Simulation summary

Mg₂ZnBN₃ [P6₃/mmc] by DFT-r2SCAN → electron effective mass m* 0.26 m_0
ordered Cs₀.₅Rb₁.₅NiO₂ [Amm2] by DFT-r2SCAN → lattice parameter a 5.969 Å, lattice parameter b 5.980 Å, unit-cell edge length c 13.22 Å, mass per unit volume 4.016 g/cc, mean NN distance 2.178 Å
NiPtAl₂ [P4/mmm] by DFT-r2SCAN → magnetic moment per atom 0.00 μB per atom
Au₄Pd₃ [I4/mmm] by DFT-PBEsol → Hill shear modulus 43.82 GPa, Hill-averaged Young's modulus 122.0 GPa, C11 253.6 GPa, C12 135.3 GPa, C13 173.1 GPa, C33 216.9 GPa
CdBiSb [C2] by r²SCAN+rVV10 → ΔE_f 0.05 eV atom⁻¹
Ti₃TeSe₅ [P31m] by rev-vdW-DF2 → minimum optical phonon frequency ω_min at the Γ point (imaginary modes negative) 94.65 1/cm
Rb₃AuO (rubidium auride oxide) [P6₃/mmc] by r²SCAN+rVV10 shifted to the HSE06 gap → n_∞ 2.09, high-frequency relative permittivity 4.38, refractive index n (λ = 589 nm) 2.55, long-wavelength Δn 0.078, 589 nm birefringence 0.298, direct absorption edge (α = 1 μm⁻¹) 2.08 eV
ZnP₂ (zinc diphosphide) [P6₃/mmc] by DFT (LDA) → cell volume per atom 15.1 Å³/atom; vs experimental value: ZnP2 (P43212): volume 19.82 Å³/atom (diffraction)
Na2AgAsSe4 [I-4] by r²SCAN+SOC → valence-band spin splitting 20 meV, conduction-band spin splitting 18 meV, spin-splitting coefficient α for conduction electrons 0.11 eV Å
Fe₁₄GaGe [Cmmm] by DFT-r2SCAN → Fe 3d contribution to N(E_F) in states per eV per Fe atom 0.48, Ga 4s contribution to N(E_F) in states per eV per Ga atom 0.051, Ga 4p contribution to N(E_F) in states per eV per Ga atom 0.23, Ge 4s contribution to N(E_F) in states per eV per Ge atom 0.059, Ge 4p contribution to N(E_F) in states per eV per Ge atom 0.23
CuZn(110) on YOF(0001) (rhombohedral oxyfluoride structure) by r²SCAN+rVV10 with HSE06 band edges → n-type SBH 3.32 eV
KLiPbCl₆ [P312] by DFT-HSE06 → theoretical E_gap 2.86 eV